DFT results

barium hafnium oxide Ba3Hf2O7 (I4/mmm) by r2SCAN → electronic permittivity 4.16, ionic permittivity 26.0, refractive index 2.04, birefringence 0.012, reflectance below the gap 0.117, electronic polarisability 23.3 Å³ per formula unit
tantalum tungsten niobium phosphide TaWNb2P4 (Fmm2), using the TaWMo2P4 cell parameters by r2SCAN → resistivity at 300 K 16.9 μΩ cm
PrFeO3 (Pnma) by HSE06 (remark: 4f levels left out) → calculated least direct gap 3.65 eV [measured: smallest direct gap = 2.08 eV (powder, diffuse reflectance)]
magnesium zirconium oxide Mg2ZrO4 (C2/m) by r2SCAN → static dielectric constant 14.4
TaGeSe2 (P-6m2) by HSE06 → lowest optical phonon at the zone centre (negative if imaginary) 45.87 cm⁻¹
FrAgSnCl4F2 (C2) by HSE06 → calculated band gap 3.94 eV
Mg-Rh-Cu compound MgRh14Cu (P4/mmm) by r2SCAN → states at the Fermi level per eV per atom of its element (Rh 4d) 1.37, states at the Fermi level per eV per atom of its element (Cu 3d) 0.79
silver gold aluminum fluoride Ag2AuAlF6 (C2/m) by r2SCAN → electron density of states mass 1.3 m_e, effective density of conduction states at 300 K 3.7e+19 per cm³, distance to the next conduction band 3.31 eV, hole mass 3.7 m_e, hole density of states mass 6.7 m_e, effective density of valence states at 300 K 4.4e+20 per cm³
gallium aluminum nitride GaAlN2 (R-3m), at a pressure of 3 GPa by mBEEF → calculated band gap 3.13 eV
Rh-Al compound Rh8Al (I4/mmm) by PET-OMAD-S (machine-learned potential) → shear modulus (Hill average) 143.1 GPa, Young's modulus (Hill average) 361.2 GPa, elastic constant C11 472.3 GPa, elastic constant C12 113.3 GPa, elastic constant C13 177.7 GPa, elastic constant C33 396.2 GPa
Fe-Au-Al compound FeAuAl2 (P4/mmm) by r2SCAN → mean Bader basin volume (Fe) 18.7 Å³, mean Bader basin volume (Au) 23.6 Å³, mean Bader basin volume (Al) 6.6 Å³
Ti3InCN (P-3m1) by r2SCAN → mean Bader charge (Ti) 1.56 e, mean Bader charge (In) -0.83 e, mean Bader charge (C) -1.98 e, mean Bader charge (N) -1.89 e
MnFe2CuN (P4/mmm) by PBEsol → magnetic moment 1.03 μB/atom
YAu3P2 (Ibam) by r2SCAN+rVV10 → calculated least direct gap 0.06 eV
cesium uranium tantalum oxide Cs2U3TaO12 (C2/m) by r2SCAN+U → electrons per atom (filled shells, Cs 5p) 6.0, band centre from the valence band top (filled shells, Cs 5p) -7.63 eV, electrons per atom (filled shells, U 6d) 1.6, band centre from the valence band top (filled shells, U 6d) -4.06 eV, electrons per atom (filled shells, U 5f) 2.4, band centre from the valence band top (filled shells, U 5f) -2.49 eV
interface of InSb0.1875As0.8125 with aluminum antimonide, strained to GaSb (001) by HSE06 + spin-orbit coupling → electron barrier from the first layer into the second 1.335 eV, hole barrier from the first layer into the second 0.010 eV, calculated first layer's gap 0.111 eV, calculated second layer's gap 1.456 eV
germanium selenide (100)/indium antimonide (110) interface by r2SCAN+rVV10 with HSE06 band edges → valence offset (film less substrate) -0.16 eV, conduction offset (film less substrate) 1.08 eV
SrB2C2 (I4/mcm), temp. 300 K by r2SCAN → lattice thermal conductivity (a) 45 W/(m K), lattice thermal conductivity (b) 45 W/(m K), lattice thermal conductivity (c) 15 W/(m K)
I41/amd Sn(100) on C2/m CoGe(100) by r2SCAN+rVV10 → work of separation 1.85 J/m², shortest distance across 2.53 Å, contact potential -0.732 eV
Ba-Au-Al compound BaAuAl2 (Cmcm) by r2SCAN → elastic constant (C11) 130 GPa, elastic constant (C12) 25.6 GPa, elastic constant (C13) 45.2 GPa, elastic constant (C22) 81.2 GPa, elastic constant (C23) 23.1 GPa, elastic constant (C33) 102 GPa
magnesium zinc selenide Mg4ZnSe5 (R3m) by GW (G0W0@r2SCAN) → calculated band gap 3.64 eV
NaAs (P212121) by HSE06 → calculated band gap 1.14 eV
strontium chromium protactinium sulfide Sr2CrPaS6 (P21/c), temp. 600 K by r2SCAN → cubic forces at classical thermal displacements percent of harmonic 25, four phonon percent of heat carrying phonons scattering 13, tunnelling percent of conductivity 19
silver zinc gallium sulfide AgZn2GaS4 (Aem2) by r2SCAN-L (remark: doubtful) → hole mass (harmonic mean over directions) 0.989 m_e